DFT results

With CAM-B3LYP, we obtain for AuCl$_2$IKRb$_3$ in Pm a volume of 41.1 Å³/atom.

With r²SCAN, we obtain for Sc3S4 in C2/m a volume of 20.1 Å³/atom.

Calculations on Br$_6$InNaNp in P-31c with r2SCAN+rVV10 yield a volume of 34.9 Å³/atom.

With GGA-PBEsol, we obtain for GeNiTi in P-62m (+1.6% biaxial strain in the (10-10) plane) a volume of 13.7 Å³/atom.

With SevenNet-0 (machine-learned potential), we obtain for F$_4$RbSb in C2 a volume of 21.0 Å³/atom.

With r²SCAN, we obtain for Ag$_2$Au$_7$Ga$_2$ in Immm a volume of 17.7 Å³/atom.

Calculations on NbS in P-6m2 (-1% biaxial strain in the (10-10) plane) with HSE yield a volume of 15.1 Å³/atom. Experimentally, unstrained NbS (P-6m2) has a volume of 15.55 Å³/atom (diffraction).

Calculations on ScTiW$_4$ in F-43m with DFT-LDA yield a volume of 17.0 Å³/atom.